First-principles data

When ordered Bi2TeO8ICl (space group #9) is calculated with r2SCAN meta-GGA, the electron band mass is 2.60 m0.

When Ba4OI6 (space group P63mc) is calculated with r2SCAN+rVV10, the ΔE(VB1–VB2) is 0.00 eV.

When ScIn3S6 (space group #146) is calculated with r2SCAN meta-GGA (remark: without LO-TO splitting), the highest optical phonon frequency at Γ is 337 1/cm.

When Zn2SnSiAsP3 (space group P1) is calculated with DFT-LDA, the directional harmonic mean hole mass ⟨1/mh*⟩⁻¹ is 0.214 m0.

We ran HSE06 hybrid DFT on K3Sm2HoTe6 (space group #12) (remark: 4f levels left out) and found that its computed smallest direct band-gap energy Eg,dir is 2.53 eV, its bandgap calculated with spin–orbit coupling (SOC) is 1.58 eV and its computed SOC-corrected minimum direct gap is 2.40 eV.

We ran r2SCAN meta-GGA on Sc3GeTe2 (space group #15) (remark: metallic, and in good metals electrons carry most of the heat) and found that its K/μ is 1.55, its longitudinal sound velocity vL is 4.94 km/s, its transverse sound velocity is 2.91 km/s, its vm is 3.23 km/s, its θ_Debye is 333 K and its lower limit of lattice thermal conductivity is 0.72 W m-1 K-1.

When NbFeRh14 (space group P4/mmm) is calculated with r2SCAN meta-GGA, the niobium electric field gradient (Vzz) is -1.95 ×10²¹ V/m², the electric field gradient asymmetry η at the niobium nucleus is 0.00, the Nb NQCC (absolute value) is 15.1 MHz, the highest Nb NQR frequency is 2.52 MHz, the iron electric field gradient (Vzz) is -0.71 ×10²¹ V/m² and the electric field gradient asymmetry η at the iron nucleus is 0.00.

When BiTaO4 (space group #8) is calculated with PET-OMAD-S (machine-learned potential), the atomic volume is 15.1 Å³ per atom. As measured, BiTaO4 (Pnna) has a volume of 13.72 Å³/atom (diffraction).

We ran r2SCAN meta-GGA on Rh2SnTe (space group #14) and found that its Rh 4d PDOS at EF (states/eV/Rh atom) is 0.53, its Sn 5s PDOS at EF (states/eV/Sn atom) is 0.052, its Sn 5p PDOS at EF (states/eV/Sn atom) is 0.17, its Te 5s PDOS at EF (states/eV/Te atom) is 0.061 and its Te 5p PDOS at EF (states/eV/Te atom) is 0.28.

We ran r2SCAN+rVV10 on Na2LiTaS4 (space group #111) and found that its electron band mass is 2.10 m0.

When Mg2Pd2AgZn5 (space group P4/mbm) is calculated with r2SCAN meta-GGA, the E_form is -0.31 eV/atom.

We ran BLYP on Na2CdSnS4 (space group #5) and found that its E_form is -0.88 eV/atom.

We ran r2SCANh on SrIn2As2 (space group #194) and found that its computed smallest direct band-gap energy Eg,dir is 0.42 eV.

We ran DFT (PBEsol) on spinel Zr3N4 and found that its lowest zone-center optical phonon frequency (negative if imaginary) is 79.69 1/cm.

When RbPtF6 (space group #2) is calculated with HSE06 hybrid DFT, the magnitude of the largest Pt magnetic moment within atomic spheres is 0.44 Bohr magnetons and the magnitude of the largest F magnetic moment within atomic spheres is 0.10 Bohr magnetons.

We ran r2SCAN meta-GGA on TbMnSi (space group Pnma) and found that its shear modulus of elasticity is 57.0 GPa, its elastic modulus (E) is 140 GPa, its Poisson coefficient is 0.22, its mass density is 6.96 g cm⁻³, its incompressibility K is 82.9 GPa and its A^U is 0.64.